DFT results

hybrid DFT (HSE06) gives monoclinic HgClI (space group P21/m, no. 11) (on the lattice of CdClI) a calculated bandgap of 2.27 eV.
hybrid DFT (HSE06) gives Fr2RbYCl6 (space group Fm-3m) a calculated bandgap of 6.21 eV.
Experiment gives bulk CoGeTe (orthorhombic, Pbca) a band gap of 0.6 eV (approximate). HISS+SOC gives the (001) surface of orthorhombic CoGeTe (space group Pbca, no. 61) (5.5 Å film) a calculated bandgap of 0.95 eV.
DFT (r2SCAN) predicts that monoclinic Rb2InAlS4 (space group P2/m, no. 10) has a calculated bandgap of 2.22 eV.
hybrid DFT (HSE06) predicts that Li4SrSb2 (space group R-3m) has a calculated bandgap of 1.18 eV.
GW (G₀W₀@r²SCAN) gives orthorhombic Al4CO4 (space group Cmc21, no. 36) a calculated bandgap of 6.25 eV.
WC predicts that orthorhombic Mg2Cd3SSe4 (space group Imm2, no. 44) has a calculated bandgap of 1.17 eV.
GW (G₀W₀@r²SCAN) gives cubic ZrRu2Si (space group Fm-3m, no. 225) (-3% uniaxial strain along [001]) a calculated bandgap of 0.46 eV.
r²SCAN+rVV10 gives orthorhombic Ti2SnO6 (space group Pbcn, no. 60) a calculated bandgap of 3.06 eV.
hybrid DFT (HSE06) predicts that orthorhombic K3Au5Pb (space group Imma, no. 74) has a calculated bandgap of 0.00 eV.
Experimentally, NaScTe2 (R-3m) has a band gap of 1.2 eV (powder, optical absorption). hybrid DFT (HSE06) predicts that rhombohedral NaScTe2 (space group R-3m, no. 166) has a calculated bandgap of 1.45 eV.
hybrid DFT (HSE06) gives orthorhombic Cs2TiSeS2 (space group Cmcm, no. 63) a calculated bandgap of 2.18 eV.
hybrid DFT (HSE06) predicts that Mo5RhAl2 (space group P-4m2) has a calculated bandgap of 0.00 eV.
DFT (PBEsol) gives tetragonal SrRhAl6 (space group P4/mmm, no. 123) a calculated bandgap of 0.00 eV.
hybrid DFT (HSE06) gives monoclinic CaMn3N3 (space group P21/m, no. 11) a calculated bandgap of 0.00 eV.
DFT (PBEsol) predicts that cubic AlSe (space group Fm-3m, no. 225) has a calculated bandgap of 0.00 eV.
DFT (r2SCAN) gives monoclinic Zn5HgO6 (space group C2/m, no. 12) a calculated bandgap of 0.20 eV.
DFT (r2SCAN) gives TlInRe2O8 (space group P-3m1) a calculated bandgap of 2.85 eV.
When SrCuO2 (phase not stated) at ambient pressure is measured, the optical gap is 1.8 eV (charge-transfer gap). hybrid DFT (HSE06) predicts that tetragonal SrCuO2 (at 2 GPa) has a calculated bandgap of 0.00 eV.
DD-RSH-CAM gives tetragonal ZnTiN2 (space group I-42d, no. 122) a calculated bandgap of 3.08 eV.
hybrid DFT (HSE06) gives triclinic C13H17NO2S (space group P-1, no. 2) a calculated bandgap of 4.15 eV.
hybrid DFT (HSE06) predicts that rhombohedral Ba2LaTaO6 (space group R-3, no. 148) (+2.4% uniaxial strain along [1-100]) (remark: doubtful: the cells may differ in a second way, such as a distortion that only some of them made, so their differences needn't come from the stated change) has a calculated bandgap of 5.05 eV.
PBEsol0 predicts that trigonal HfZr4S3Se7 (space group P3m1, no. 156) (+3% uniaxial strain along [11-20]) has a calculated bandgap of 1.62 eV.
hybrid DFT (HSE06) gives Mn3(PO4)2 (space group P21/c) a calculated bandgap of 4.61 eV.